First-principles data

[DFT-r2SCAN] NaLi5Sn2 in I-42d: volume = 19.8 Å³ per atom
[r2SCAN+rVV10] BiI3O9 in R-3: volume = 15.9 Å³ per atom [expt.: BiI3O9 (P21/c): volume 15.37 Å³/atom (diffraction)]
[DFT-PBEsol] GaIr2Ge in P2_1/m: volume = 14.8 Å³ per atom
[DFT-r2SCAN] CuFeLuGe2 in I-4m2: volume = 16.2 Å³ per atom
[DFT-PBEsol] Co4ScP2 in P4_2/mnm: volume = 11.5 Å³ per atom
[r2SCAN+rVV10] CaNaRbCl4 in P4_122: volume = 29.0 Å³ per atom
[PET-MAD-S 1.6 (machine-learned potential)] WC-type tantalum mononitride: volume = 10.7 Å³ per atom [expt.: volume 10.78 Å³/atom (diffraction)]
[r2SCAN+U] Fe2Ba3O7 in Ccce: volume = 14.1 Å³ per atom
[DFT-PBEsol] NbSiC2 in P-4m2: volume = 12.2 Å³ per atom
[GFN1-xTB (tight binding)] α-germanium, at 2 GPa: volume = 23.7 Å³ per atom [expt.: Ge (Fd-3m) at ambient pressure: volume 22.64 Å³/atom (298 K, diffraction)]
[DFT-r2SCAN] Li5Na3Si2O8 in I4_1: volume = 10.6 Å³ per atom
[DFT-r2SCAN] LiAsSe2 in P2_1/c: volume = 27.5 Å³ per atom [expt.: LiAsSe2 (Cc): volume 21.74 Å³/atom (100 K, diffraction)]
[PET-OMat-S (machine-learned potential)] InAg2Au in P3m1 (remark: doubtful: it relaxed to a cell whose proportions differ from the given one's by over 8%): volume = 19.6 Å³ per atom
[DFT-r2SCAN] hexagonal lanthanum(III) bromide: volume = 31.8 Å³ per atom [expt.: volume 30.98 Å³/atom (diffraction)]
[DFT-r2SCAN] Ir2La in Fd-3m: volume = 19.0 Å³ per atom [expt.: volume 18.92 Å³/atom (diffraction)]
[DFT-PBE] AlB2N2P in P3m1: volume = 9.7 Å³ per atom
[MEAM (force field)] α-titanium in P6_3/mmc, +1.6% biaxial strain in the (0001) plane: volume = 17.9 Å³ per atom [expt.: unstrained Ti (P63/mmc): volume 17.66 Å³/atom (diffraction)]
[DFT-PBE] Pb4PtCs in P4/nbm: volume = 36.9 Å³ per atom
[r2SCAN+rVV10] IrGa3SeS2 in Cm: volume = 18.7 Å³ per atom
[DFT-PBEsol] B2 cesium iodide: volume = 45.7 Å³ per atom [expt.: volume 47.62 Å³/atom (diffraction)]
[DFT-r2SCAN] BN in F-43m, at 6 GPa: volume = 5.8 Å³ per atom [expt.: BN (F-43m) at ambient pressure: volume 5.91 Å³/atom (diffraction)]
[DFT-PBE] AlRhRuSc in F-43m: volume = 15.1 Å³ per atom
[DFT-PBEsol] GaIn4NSb4 in Cm: volume = 28.4 Å³ per atom
[DFT-r2SCAN] YNiP in P63/mmc: volume = 16.8 Å³ per atom
[DFT-PBEsol] Ir4BaB4 in P4_2/n: volume = 13.2 Å³ per atom
[DFT-PBE] potassium hexafluoroniobate (KNbF6) in P4_2/mcm: volume = 18.1 Å³ per atom [expt.: KNbF6 (P-4c2): volume 16.85 Å³/atom (diffraction)]
[DFT-r2SCAN] BeNiVTi in F-43m: volume = 12.3 Å³ per atom
[DFT-r2SCAN] potassium iron trifluoride (KFeF3) in I4/mcm: volume = 13.8 Å³ per atom [expt.: KFeF3 (Pm-3m): volume 13.98 Å³/atom (diffraction)]
[DFT-r2SCAN] Li2ClF in P4/mmm: volume = 12.9 Å³ per atom
[DFT-PBEsol] rock salt tin monotelluride in Fm-3m: volume = 31.1 Å³ per atom [expt.: volume 31.11 Å³/atom (diffraction)]
[DFT-r2SCAN] GaGdRb2Si4O12 in C2/c: volume = 15.4 Å³ per atom [expt.: volume 15.41 Å³/atom (293 K, diffraction)]
[DFT-r2SCAN] Re2MoSi in Fm-3m: volume = 14.2 Å³ per atom